Calculated properties

When Li2CaSc2O5 [Cm] is calculated with hybrid DFT (HSE06), the calculated Eg (direct) is 5.97 eV, the D_calc is 3.25 g cm⁻³ and the E_compound − E_competing phases is 48 meV/atom. We ran hybrid DFT (HSE06) on KBrO4 [I41/a] and found that its calculated Eg (direct) is 5.68 eV. When cubic Ti₃Bi₂Ca₃O₁₂ [No. 230] is calculated with hybrid DFT (HSE06), the calculated Eg (direct) is 3.91 eV. When cubic NaBiB₂O₆ [No. 205] is calculated with hybrid DFT (HSE06), the calculated Eg (direct) is 3.47 eV. We ran DFT (r2SCAN) on CdCl2-type zinc dibromide and found that its calculated Eg (direct) is 3.96 eV. We ran hybrid DFT (HSE06) on trigonal PbSr₂F₆ [No. 164] and found that its calculated Eg (direct) is 6.44 eV. When orthorhombic lead(II) sulfide [No. 63] is calculated with hybrid DFT (HSE06), the calculated Eg (direct) is 1.63 eV. Experiment gives PbS (rocksalt, Fm-3m) a smallest direct gap of 0.41 eV (300 K). When monoclinic ordered Sr₀.₅Ca₀.₅I₀.₅Cl₁.₅ [No. 4] is calculated with hybrid DFT (HSE06), the calculated Eg (direct) is 5.22 eV and the calculated Eg (with SOC) is 5.02 eV. We ran DFT (r2SCAN) on orthorhombic SnZn₂S₃ [No. 62] and found that its calculated Eg (direct) is 2.49 eV. We ran hybrid DFT (HSE06) on orthorhombic SbBO₃ [No. 33] and found that its calculated Eg (direct) is 5.30 eV. When BiTaO4 [P2/c] is calculated with hybrid DFT (HSE06), the calculated Eg (direct) is 3.97 eV and the D_calc is 9.44 g cm⁻³. In the lab, BiTaO4 (phase not stated) shows a density of 9.149 g/cm³ (from XRD lattice parameters). In the lab, BiTaO4 (P-1) shows a band gap of 3.06 eV (powder, UV-vis diffuse reflectance). We ran r2SCAN+rVV10 on tetragonal LaNaSe₄ [No. 125] and found that its calculated Eg (direct) is 1.61 eV. We ran hybrid DFT (HSE06) on Li3BiO3 [R-3] and found that its calculated Eg (direct) is 4.36 eV. When tetragonal SnCaLi₂S₄ [No. 121] is calculated with hybrid DFT (HSE06), the calculated Eg (direct) is 3.69 eV. When Cu2Te [P-3m1] is calculated with hybrid DFT (HSE06), the calculated Eg (direct) is 1.21 eV, the D_calc is 6.67 g cm⁻³ and the E_compound − E_competing phases is -10 meV/atom. In the lab, Cu2Te (phase not stated) shows a density of 7.27 g/cm³. When monoclinic Mg₃TlRbTe₄ [No. 3] is calculated with hybrid DFT (HSE06), the calculated Eg (direct) is 2.72 eV. We ran hybrid DFT (HSE06) on triclinic ThTe₂Br₂ [No. 2] and found that its calculated Eg (direct) is 2.01 eV. We ran hybrid DFT (HSE06) on MgH(BH4) [I212121] and found that its calculated Eg (direct) is 6.46 eV. We ran DFT (r2SCAN) on orthorhombic ordered GeAs₀.₅P₁.₅ [No. 62] and found that its calculated Eg (direct) is 1.30 eV. When SiS2 [P41212] is calculated with HSE06+D3, the calculated Eg (direct) is 3.86 eV, the D_calc is 2.47 g cm⁻³ and the E_compound − E_competing phases is 75 meV/atom. Measurements on SiS2 (orthorhombic, Ibam) find a density of 2.02 g/cm³. We ran PBE0 on rock-salt AgF [Fm-3m] and found that its calculated Eg (direct) is 3.82 eV and its D_calc is 6.77 g cm⁻³. Experimentally, AgF (Fm-3m) has a smallest direct gap of 4.63 eV (single crystal, direct transition at zone centre) and a density of 7.076 g/cm³ (rock salt (B1)). We ran hybrid DFT (HSE06) on cubic thallium(I) hexafluorosilicate [No. 225] and found that its calculated Eg (direct) is 6.05 eV and its calculated Eg (with SOC) is 5.82 eV. When Ti2O3S [C2/m] is calculated with hybrid DFT (HSE06), the calculated Eg (direct) is 1.57 eV. We ran hybrid DFT (HSE06) on orthorhombic Cs₄O₄C [No. 36] and found that its calculated Eg (direct) is 2.65 eV. We ran hybrid DFT (HSE06) on ZnGeN2 [P-4m2] and found that its calculated Eg (direct) is 2.51 eV and its D_calc is 6.11 g cm⁻³. Experiment gives ZnGeN2 (beta-NaFeO2-type orthorhombic, Pna21) a band gap of 3.4 eV (powder, UV-vis diffuse reflectance). When orthorhombic rubidium hydroxide [No. 36] is calculated with DFT (r2SCAN), the calculated Eg (direct) is 4.26 eV. We ran HSEsol on monoclinic dithallium tritelluride [No. 15] and found that its calculated Eg (direct) is 1.03 eV, its D_calc is 8.12 g cm⁻³ and its E_compound − E_competing phases is -6 meV/atom. When it is measured, the band gap is 0.7 eV. When Tl2Te3 (monoclinic, Cc) is measured, the density is 7.988 g/cm³ (X-ray density, X-ray diffraction). When monoclinic antimonyl chloride [No. 12] is calculated with hybrid DFT (HSE06), the calculated Eg (direct) is 3.63 eV. When tetragonal U₄K₃O₁₂ [No. 99] is calculated with DFT (r2SCAN), the calculated Eg (direct) is 0.16 eV. We ran DFT (r2SCAN) on cubic InY₃O₆ [No. 206] and found that its calculated Eg (direct) is 3.06 eV. Experiment gives Y1.5In0.5O3 (alloy, Ia-3) a band gap of 4.7 eV (film, UV-vis transmission). When orthorhombic Ti₂ZrN₃I₃ [No. 59] is calculated with DFT (PBE), the calculated Eg (direct) is 0.33 eV. When KScTe2 [R-3m] is calculated with hybrid DFT (HSE06), the calculated Eg (direct) is 2.24 eV.